[HSE06] copper nickel tin selenide (space group P1): calculated least direct gap = 1.05 eV [experiment: Cu2NiSnSe4 (I-4): band gap 1.1 eV (powder, diffuse reflectance)]
[HSE06] HfAg3RbSe4 (space group P-43m): calculated least direct gap = 2.88 eV, calculated band gap with spin-orbit coupling = 2.07 eV, calculated least direct gap with spin-orbit coupling = 2.85 eV
[HSE06] Gd2AsO2 (space group Cmce): calculated least direct gap = 1.65 eV
[HSE06] SnGeS3 (space group P2_1/c): calculated least direct gap = 2.55 eV [experiment: band gap 2.23 eV]
[HSE06] PaBiO4 (space group I4_1/amd): calculated least direct gap = 3.70 eV, calculated band gap with spin-orbit coupling = 3.32 eV, calculated least direct gap with spin-orbit coupling = 3.46 eV
[r2SCAN] Ba7H12Cl2 (space group P-6): calculated least direct gap = 3.82 eV
[HSE06] CuBiO2 (space group P2_1/m): calculated least direct gap = 2.17 eV
[r²SCANh] Er2Ba3P4S16 (space group Pbcn), structure from r2SCAN relaxation (remark: 4f levels left out): calculated least direct gap = 3.40 eV
[HSE06] Cs2NpI5Br (space group I4mm): calculated least direct gap = 2.25 eV
[HSE06] GeO2 (space group C2): calculated least direct gap = 5.72 eV, calculated band gap with spin-orbit coupling = 5.62 eV [experiment: GeO2 (rutile, P42/mnm): band gap 4.68 eV, optical gap 5.35 eV (direct-allowed transition)]
[HSE06] TiLu2O5 (space group Pnma): calculated least direct gap = 4.89 eV, calculated band gap with spin-orbit coupling = 4.83 eV, calculated least direct gap with spin-orbit coupling = 4.87 eV
[r2SCAN] CrCa4N4 (space group P-1): calculated least direct gap = 0.61 eV
[HSE06] NiAl2O4 (space group Imma): calculated least direct gap = 5.06 eV
[HSE06] Ga2CaBa2As4 (space group C2/m): calculated least direct gap = 0.60 eV, calculated band gap with spin-orbit coupling = 0.51 eV, calculated least direct gap with spin-orbit coupling = 0.60 eV
[HSE06] Bi2AsS2 (space group C2/m): calculated least direct gap = 0.68 eV
[r2SCAN] Hf3CrN5 (space group Cm): calculated least direct gap = 0.40 eV
[r²SCAN+U] MoScAc2O6 (space group P2_1/c): calculated least direct gap = 3.24 eV, calculated band gap with spin-orbit coupling = 3.00 eV
[HSE06] ZrCeSe4 (space group C2/m): calculated least direct gap = 1.74 eV, calculated band gap with spin-orbit coupling = 1.46 eV
[HSE06] C8H16 (space group P2_1/c): calculated least direct gap = 7.90 eV, calculated band gap with spin-orbit coupling = 7.84 eV
[HSE06] C16H14ClNO (space group P2_1): calculated least direct gap = 5.06 eV, calculated band gap with spin-orbit coupling = 5.01 eV
[HSE06] IrSr2BaO6 (space group P2_1/c): calculated least direct gap = 2.23 eV
[HSE06] Ti4Sr3Cs2O11F2 (space group Fmm2): calculated least direct gap = 4.08 eV
[HSE06] LaPuO5 (space group C2/c): calculated least direct gap = 3.04 eV
[HSE06] SrSiAs2 (space group I-42d): calculated least direct gap = 1.58 eV, calculated band gap with spin-orbit coupling = 1.34 eV
[HSE06] HgCd2ZnO4 (space group P1): calculated least direct gap = 1.44 eV, calculated band gap with spin-orbit coupling = 1.46 eV
[HSE06] barium metaniobate (space group R3m): calculated least direct gap = 3.46 eV [experiment: BaNb2O6 (C2221): band gap 3.84 eV (powder, diffuse reflectance)]
[HSE06] distorted antiperovskite Ca3AsN: calculated least direct gap = 1.70 eV, calculated band gap with spin-orbit coupling = 1.67 eV
[GW (G0W0@r²SCAN)] BeHgTe2 (space group I-42d): calculated least direct gap = 2.08 eV, quasiparticle weight at valence top = 0.78, quasiparticle weight at conduction bottom = 0.79, calculated band gap with spin-orbit coupling = 1.79 eV, calculated least direct gap with spin-orbit coupling = 1.79 eV
[CAM-B3LYP] antifluorite Na2Se (space group Fm-3m), on the r2SCAN+rVV10 structure: calculated least direct gap = 5.68 eV
[HSE06] barium tetraborate (space group Pmn2_1): calculated least direct gap = 9.10 eV
[HSE06] ordered InSb0.5P0.5 (space group I-42d): calculated least direct gap = 0.76 eV, calculated band gap with spin-orbit coupling = 0.64 eV, calculated least direct gap with spin-orbit coupling = 0.64 eV
[HSE06] MgHg2Se3 (space group Imm2): calculated least direct gap = 0.97 eV, calculated band gap with spin-orbit coupling = 0.87 eV, calculated least direct gap with spin-orbit coupling = 0.87 eV